{"formula": "MnFeNi10", "sg": "C2/m", "xc": "r2SCAN", "ρ [g/cc]": 8.907, "average nearest-neighbor distance ⟨dNN⟩ [Å]": 2.463, "cell length a [Å]": 7.033, "cell length b [Å]": 7.050, "lattice parameter c [Å]": 5.533, "β (conventional cell) [deg]": 108.5}
{"formula": "Fe₂(TeO₃)₃", "sg": "#176", "xc": "r2SCAN", "ρ [g/cc]": 4.95, "formation energy ΔEcp relative to the most competing phases [meV/atom]": 30, "cohesive energy per atom [eV atom⁻¹]": 4.23}
{"formula": "scheelite-type HfSiO₄", "xc": "r2SCAN", "ρ [g/cc]": 7.71, "formation energy ΔEcp relative to the most competing phases [meV/atom]": 71, "cohesive energy per atom [eV atom⁻¹]": 7.11, "measured": "density 7.76 g/cm³ (scheelite type)"}
{"formula": "Sc₇ZrW₁₂O₄₈", "sg": "#1", "xc": "r2SCAN", "ρ [g/cc]": 4.45, "formation energy ΔEcp relative to the most competing phases [meV/atom]": 25, "cohesive energy per atom [eV atom⁻¹]": 6.68, "electronic density of states at the Fermi level N(EF) [per eV per atom]": 0.22}
{"formula": "RaTiO₃", "sg": "#221", "xc": "r2SCAN", "ρ [g/cc]": 8.044, "average nearest-neighbor distance ⟨dNN⟩ [Å]": 2.193, "cell length a [Å]": 4.050, "Ti-site bond length averaged over the 6 nearest neighbours [Å]": 2.025}
{"formula": "Ti₃W", "sg": "#123", "xc": "r2SCAN", "ρ [g/cc]": 8.10, "formation energy ΔEcp relative to the most competing phases [meV/atom]": 109, "cohesive energy per atom [eV atom⁻¹]": 5.42, "electronic density of states at the Fermi level N(EF) [per eV per atom]": 1.36}
{"formula": "hexagonal InGaO3", "sg": "P63/mmc", "xc": "PBEsol", "ρ [g/cc]": 6.671, "average nearest-neighbor distance ⟨dNN⟩ [Å]": 1.992, "cell length a [Å]": 3.329, "lattice parameter c [Å]": 12.06, "Ga-site bond length averaged over the 5 nearest neighbours [Å]": 1.938, "measured": "a = 3.31, c = 12.039 Å (diffraction)"}
{"formula": "Cu₁₆Zn₈GeSi₈Te₁₅S₁₆", "sg": "#1", "xc": "r²SCANh", "ρ [g/cc]": 5.09}
{"formula": "amorphous aluminum magnesium strontium oxynitride (Mg/(Al+Mg+Sr) = 0.23, Sr/(Al+Mg+Sr) = 0.16, N/(N+O) = 0.47)", "xc": "r²SCAN+rVV10", "remark": "a learned potential made the glass", "mass density [g/cc]": 3.32}
{"formula": "Bi₂Sn₂Te₅", "sg": "#164", "xc": "r2SCAN", "ρ [g/cc]": 6.88, "formation energy ΔEcp relative to the most competing phases [meV/atom]": 2, "cohesive energy per atom [eV atom⁻¹]": 2.76}
{"formula": "Zr₂TlC MAX phase", "xc": "r2SCAN", "ρ [g/cc]": 8.92, "formation energy ΔEcp relative to the most competing phases [meV/atom]": -64, "cohesive energy per atom [eV atom⁻¹]": 6.02, "electronic density of states at the Fermi level N(EF) [per eV per atom]": 0.28, "measured": "density 9.17 g/cm³ (M2AX (211 MAX phase), theoretical density from lattice parameters)"}
{"formula": "NbRuIn₂Sn₃", "sg": "#160", "xc": "r2SCAN", "ρ [g/cc]": 8.17, "formation energy ΔEcp relative to the most competing phases [meV/atom]": 274, "cohesive energy per atom [eV atom⁻¹]": 3.80, "electronic density of states at the Fermi level N(EF) [per eV per atom]": 0.26}
{"formula": "Ba₄Ag₃Si₂₀", "sg": "#218", "xc": "r2SCAN", "ρ [g/cc]": 4.19, "formation energy ΔEcp relative to the most competing phases [meV/atom]": 83, "cohesive energy per atom [eV atom⁻¹]": 4.23, "electronic density of states at the Fermi level N(EF) [per eV per atom]": 0.35}
{"formula": "W₅N₆", "sg": "#193", "xc": "HSE06", "ρ [g/cc]": 14.60, "formation energy ΔEcp relative to the most competing phases [meV/atom]": -1}
{"formula": "LiCo₂Al", "sg": "#225", "case": "spin-unpolarized", "xc": "r2SCAN", "ρ [g/cc]": 5.77, "cohesive energy per atom [eV atom⁻¹]": 3.59, "electronic density of states at the Fermi level N(EF) [per eV per atom]": 1.239}
{"formula": "Y₇Co₂S₂", "sg": "#44", "xc": "r2SCAN", "ρ [g/cc]": 5.08}
{"formula": "amorphous silicon aluminum oxynitride (Al/(Si+Al) = 0.3, N/(N+O) = 0.2)", "xc": "r²SCAN+rVV10", "remark": "a learned potential made the glass", "mass density [g/cc]": 2.547, "elastic modulus [GPa]": 100.478, "average coordination number of the cations": 4.013, "average bond distance [Å]": 1.695, "formation energy [eV atom⁻¹]": -2.559}
{"formula": "MnB2", "sg": "P6/mmm", "xc": "PBEsol", "ρ [g/cc]": 5.72, "formation energy ΔEcp relative to the most competing phases [meV/atom]": 93, "electronic density of states at the Fermi level N(EF) [per eV per atom]": 0.17, "measured": "density 5.3 g/cm³"}
{"formula": "FeAlTiTe₄", "sg": "#156", "xc": "r2SCAN", "ρ [g/cc]": 5.07, "formation energy ΔEcp relative to the most competing phases [meV/atom]": 133, "cohesive energy per atom [eV atom⁻¹]": 3.59, "electronic density of states at the Fermi level N(EF) [per eV per atom]": 0.36}
{"formula": "Ta₂CuB₂", "sg": "#71", "xc": "r2SCAN", "ρ [g/cc]": 13.20, "formation energy ΔEcp relative to the most competing phases [meV/atom]": 137, "cohesive energy per atom [eV atom⁻¹]": 7.01, "electronic density of states at the Fermi level N(EF) [per eV per atom]": 0.26}
{"formula": "glassy Si-La-Y-O (cation ratio Si:La:Y = 76:15:9)", "xc": "a learned potential", "mass density [g/cc]": 3.096, "number density of atoms [atoms/nm³]": 66.930, "average coordination number of the cations": 4.604}
{"formula": "Ta₈Cu", "sg": "#139", "xc": "r2SCAN", "ρ [g/cc]": 16.01, "average nearest-neighbor distance ⟨dNN⟩ [Å]": 2.807, "cell length a [Å]": 9.563, "lattice parameter c [Å]": 3.428, "Cu-site bond length averaged over the 14 nearest neighbours [Å]": 2.993}
{"formula": "Ir₂Ga₂Al", "sg": "#71", "xc": "r2SCAN", "ρ [g/cc]": 13.06, "cohesive energy per atom [eV atom⁻¹]": 5.30, "electronic density of states at the Fermi level N(EF) [per eV per atom]": 0.197}
{"formula": "Li8Sr4Fe4Al4As11P", "sg": "Cmm2", "xc": "r2SCAN", "ρ [g/cc]": 4.26, "formation energy ΔEcp relative to the most competing phases [meV/atom]": 43, "cohesive energy per atom [eV atom⁻¹]": 3.56, "electronic density of states at the Fermi level N(EF) [per eV per atom]": 0.02}